We ran DFT-r2SCAN on orthorhombic ZrSnSb in Fddd, #70 and found that its wavelength of the reflectance dip is 390 nm and its reflectance at the dip minimum is 51 %.

When cubic TiNiPdGa in F-43m, #216 is calculated with DFT-r2SCAN, the C11 is 185 GPa, the C12 is 172 GPa and the C44 is 65.6 GPa.

We ran r2SCAN+rVV10 on monoclinic MnW2Se2S4 in Pc, #7 and found that its average volume per atom is 18.8 Å³ per atom.

We ran DFT-r2SCAN on LiAc2NpS5 in Cmc21 and found that its 3p-projected electron count per S site in the occupied bands is 4.7 and its band center ε_3p − E_VBM of occupied S states is -3.05 eV.

When monoclinic MnAu6In in C2/m, #12 is calculated with DFT-r2SCAN, the D(EF) is 0.32 per eV per atom.

Experimentally, As2S3 (P21/c) has a band gap of 2.6 eV (orpiment, approximate). We ran GW (G₀W₀@r2SCAN) on orpiment (arsenic(III) sulfide) and found that its calculated VBM–CBM gap is 2.99 eV.

We ran an estimate of Ce³⁺'s light (PBEsol ΔSCF and a learned potential's force constants) on Ba3Si2O5Br4 in P4212 (site: Ba1) (remark: in a strongly distorted host) and found that its predicted Stokes shift ΔS of the Ce³⁺ activator is 0.64 eV and its est. emission FWHM per band (Ce³⁺ doublet, 300 K) is 320 meV.

We ran DFT-r2SCAN on monoclinic SrCaYRuO6 in P2_1, #4 and found that its maximum local magnetic moment is 1.60 μB, its spontaneous magnetization is 0.00 T and its magnetic energy difference ΔE = E_other − EFM (lowest-energy other order) is -29 meV per magnetic atom.

We ran DFT-r2SCAN on tetragonal Sr2HfNbS6 in P4/mmm, #123 and found that its average volume per atom is 23.4 Å³ per atom.

We ran the learned potential PET-MAD, at its own relaxed structure and not DFT's on triclinic TaGa2Ge2 in P-1, #2 and found that its volume V after geometry optimisation with a machine-learned force field is 17.63 Å³ per atom, its formation energy ΔEf with structures relaxed and evaluated by a machine-learned interatomic potential is 0.020 eV atom⁻¹ and its energy relative to competing phases from a machine-learning potential at its own optimized geometries is 199 meV per atom.

When rhombohedral Ca2Rh3Ni in R-3m, #166 (+2% strain along [1-100], no Poisson relaxation) is calculated with DFT-r2SCAN, the wavenumber of the lowest-lying optical phonon at the Brillouin zone centre (negative if imaginary) is 99.85 cm-1.

We ran HSE06+D3(BJ) on trigonal NbSn3Se6Te2 in P3m1, #156 (remark: doubtful: it includes the strain energy of another functional's geometry) and found that its formation energy is -0.24 eV atom⁻¹.